Within HSE06, Ca3C3Se (space group P-6m2, hexagonal) is found to have an electronic permittivity of 5.03, a refractive index of 2.24, a birefringence of 0.369, a reflectance below the gap of 0.147 and an electronic polarisability of 18.2 Å³ per formula unit.
BaZrGeO5 (space group C2/c, monoclinic) was studied in r2SCAN, where its electronic permittivity equals 3.70, its ionic permittivity equals 16.1, its refractive index equals 1.92, its birefringence equals 0.080, its reflectance below the gap equals 0.100 and its electronic polarisability equals 13.6 Å³ per formula unit.
Within r2SCAN and HSE06, BiMg2ZrO6 (space group R3) is found to have an electronic permittivity of 4.99, an ionic permittivity of 15.5, a refractive index of 2.23, a birefringence of 0.093, a reflectance below the gap of 0.145 and an electronic polarisability of 16.4 Å³ per formula unit.
Within HSE06, β-SnSe (space group Cmcm, orthorhombic) is found to have an electronic permittivity of 20.3, a refractive index of 4.51, a birefringence of 1.324, a reflectance below the gap of 0.406 and an electronic polarisability of 10.9 Å³ per formula unit. Experiment gives SnSe (Pnma) an electronic permittivity of 18 (single crystal, along b, 295 K, far-infrared reflectance) and a refractive index of 3.8 (at 589 nm).
Within r2SCAN and r2SCAN+rVV10, Ag2In2Te3Se (space group C2, monoclinic) is found to have an electronic permittivity of 9.49, an ionic permittivity of 2.59, a refractive index of 3.08, a birefringence of 0.056, a reflectance below the gap of 0.260 and an electronic polarisability of 45.0 Å³ per formula unit.
Within r2SCAN and r2SCAN+rVV10, P (space group P-3m1, trigonal) is found to have an electronic permittivity of 8.85, an ionic permittivity of 0.00, a refractive index of 2.97, a birefringence of 0.979, a reflectance below the gap of 0.247 and an electronic polarisability of 3.72 Å³ per formula unit. Experiment gives P (I-43m) a refractive index of 2.1442 (at 589 nm, isotropic form). Experiment gives P (black phosphorus, Cmce) a size of the birefringence of 0.245 (at 520 nm).
Within r2SCAN and HSE06, Mg2MnN2 (space group C2/m, monoclinic) is found to have an electronic permittivity of 11.8, an ionic permittivity of 8.90, a refractive index of 3.43, a birefringence of 1.172, a reflectance below the gap of 0.301 and an electronic polarisability of 11.1 Å³ per formula unit.
Within HSE06, BaSr4Te5 (space group I4/mmm, tetragonal) is found to have an electronic permittivity of 5.31, a refractive index of 2.30, a birefringence of 0.002, a reflectance below the gap of 0.156 and an electronic polarisability of 54.0 Å³ per formula unit.